Calculated properties

r²SCAN predicts that Ta6GaC4 (Cmcm) has a formation enthalpy of -0.63 eV/atom.
r²SCAN predicts that Pt4Ag2Se3S3 (P3m1) has a lattice parameter a of 7.252 Å, a length of lattice vector c of 5.203 Å, a calculated density of 9.313 g/cc and an average distance from each atom to its closest neighbor of 2.457 Å.
HSE06+BSE predicts that xenon difluoride (XeF$_{2}$) (I4/mmm, no. 139) (at 8 gigapascals) has an E$_{B}$ of the lowest-lying direct exciton of 1.671 eV.
DFT-LDA predicts that cubic Laves phase TiCo$_{2}$ has a V/N of 11.4 Å3/atom. As measured, it has a volume of 12.55 Å³/atom (diffraction).
r²SCAN predicts that scandium monosulfide (ScS) (P6$_{3}$/mmc, no. 194) has a d$_{NN}$(Sc–S) of 2.63 Å.
AMSET (r²SCAN's bands fitted to HSE06's, with spin-orbit coupling) predicts that KTiTaO$_{5}$ (Pnma, no. 62) (temperature: 300, bands: hse06, carriers: holes, doping: 19) has a fraction of hole scattering due to polar phonons in the pure crystal at 300 K of 85 % and an AMSET thermopower at 300 K for 10¹⁹ cm⁻³ hole doping of 575 μV K⁻¹.
GGA-PBEsol predicts that ZrNb2Mo3 (P4/mmm) (on the lattice of TiNb2Mo3) has a bulk resistivity at room temperature of 7.2 μΩ-cm.
r²SCAN+rVV10 predicts that Ba$_{4}$AsPO (Cmcm, no. 63) has a V/N of 31.9 Å3/atom.
r²SCAN+U predicts that MnPd$_{3}$O$_{6}$ (Cmmm, no. 65) has an electric field gradient V$_{zz}$ at Mn of 5.16 ×10²¹ V/m², a η of the EFG at Mn of 0.77, a magnitude of e²qQ/h at the Mn site of 41.2 MHz and a highest pure quadrupole resonance frequency of manganese of 11.3 MHz.
r²SCAN+rVV10 gives C$_{10}$H$_{22}$Br$_{2}$N$_{4}$O$_{2}$ (P-1, no. 2) an elastic constant C$_{11}$ of 21.3 GPa, an elastic constant C$_{12}$ of 11.9 GPa, an elastic constant C$_{13}$ of 16.7 GPa, an elastic constant C$_{22}$ of 30.1 GPa, an elastic constant C$_{23}$ of 12.4 GPa and an elastic constant C$_{33}$ of 37.8 GPa.
r²SCAN predicts that HfTiCSb (P6$_{3}$mc, no. 186) has an incompressibility of 149 GPa.
r²SCAN gives the Ta$_{11}$NbN$_{12}$(10-10) surface (R32, no. 155) a surface energy per unit area of 3.38 J/m².